BaInCr2O8 (space group P-3, no. 147) by r2SCAN+U -> net magnetic moment μ 0.08 μ_B/atom
Cr2Ti5O13 (space group P-1, no. 2) by r2SCAN+U -> net magnetic moment μ 0.00 μ_B/atom
La2MnPt3As4 (space group P-4m2) by DFT-r2SCAN -> net magnetic moment μ 0.00 μ_B/atom
MnAlGe (space group Pmmn), spins up-up-down-down by DFT-PBEsol -> net magnetic moment μ 0.00 μ_B/atom; vs expt.: MnAlGe (Cu2Sb type, P4/nmm): saturation moment per atom 0.567 μB (spontaneous moment)
Co2PtMn (space group Pmmm, no. 47) by DFT (LDA) (remark: not the ground state; doubtful: the cells may be in different spin or electronic states, so their differences needn't come from the stated change) -> net magnetic moment μ 0.14 μ_B/atom
Ta5GeB2 (space group I4/mcm) by DFT-r2SCAN -> net magnetic moment μ 0.00 μ_B/atom
YMn12C6 (space group R-3m, no. 166) by DFT-r2SCAN -> net magnetic moment μ 0.00 μ_B/atom
Zr2Ta2GaB6 (space group Cmmm, no. 65) by DFT-r2SCAN -> net magnetic moment μ 0.00 μ_B/atom
(1 0 0) RuCo2Cu surface (space group I-4m2, no. 119), d_slab = 7.0 Å by rMS-RPBEl -> net magnetic moment μ 1.37 μ_B/atom
(1 1 0) Co2Ni2GeSi3 surface (space group Fmm2, no. 42), d_slab = 8.8 Å by DFT-PBEsol -> net magnetic moment μ 0.00 μ_B/atom
LiGdF4 (space group I41/a) by optB88-vdW -> net magnetic moment μ 1.17 μ_B/atom
perovskite YTiO3 by r2SCAN+U -> net magnetic moment μ 0.20 μ_B/atom; vs expt.: saturation moment per atom 0.166 μB (single crystal)
Pd2Ni (space group I4/mmm), spins alternating (001) planes by DFT-HSE06 (remark: doubtful: the run may have ended in a false, metastable or unconverged electronic or spin state) -> net magnetic moment μ 0.00 μ_B/atom
MnPd2In (space group Fm-3m), +1% biaxial strain in the (001) plane by DFT (LDA) -> net magnetic moment μ 1.02 μ_B/atom
RaFeOsO6 (space group P312, no. 149) by r2SCAN+U -> net magnetic moment μ 0.00 μ_B/atom
Tl2CuMnBr5 (space group Cmc21) by r2SCAN+U+rVV10 -> net magnetic moment μ 0.00 μ_B/atom
Zr2NbB6 (space group P6/mmm, no. 191) by DFT-r2SCAN -> net magnetic moment μ 0.00 μ_B/atom
CuAl2(SeO3)4 (space group P21/c) by r2SCAN+rVV10 -> net magnetic moment μ 0.00 μ_B/atom
NiNb4S8 (space group P63/mmc) by DFT-r2SCAN -> net magnetic moment μ 0.13 μ_B/atom
La3BiCu2O8 (space group P4mm, no. 99) by r2SCAN+U -> net magnetic moment μ 0.00 μ_B/atom
MnNbAl (space group P6_3/mmc, no. 194) by TM -> net magnetic moment μ 0.77 μ_B/atom
Co4PdPt5 (space group P4/mmm, no. 123) by DFT-r2SCAN -> net magnetic moment μ 1.04 μ_B/atom
Ag2MnSiSSe3 (space group Cm, no. 8) by PBEsol+SOC -> net magnetic moment μ 0.62 μ_B/atom
V3CrRh (space group C2/m, no. 12) by DFT-r2SCAN -> net magnetic moment μ 0.12 μ_B/atom
Fe3BeSi2 (space group P-3m1, no. 164) by DFT-r2SCAN -> net magnetic moment μ 0.16 μ_B/atom
Tl2TiCl5 (space group Pmmm, no. 47) by r2SCAN+U+rVV10 -> net magnetic moment μ 0.00 μ_B/atom
Be2TiN2 (space group P63/mmc) by r2SCANh -> net magnetic moment μ 0.00 μ_B/atom
Fe3Co4Si (space group I4/mmm, no. 139) by DFT-r2SCAN -> net magnetic moment μ 1.97 μ_B/atom
V (space group Im-3m, no. 229) by SCAN -> net magnetic moment μ 0.22 μ_B/atom
Li4Sr3Ge2N6 (space group C2/m) by DFT-r2SCAN -> net magnetic moment μ 0.00 μ_B/atom
Tl3NpSe3 (space group P2_1/m, no. 11) by r2SCAN+rVV10 -> net magnetic moment μ 0.57 μ_B/atom
ScIn4N5 (space group Pmc2_1, no. 26) by DFT-r2SCAN -> net magnetic moment μ 0.00 μ_B/atom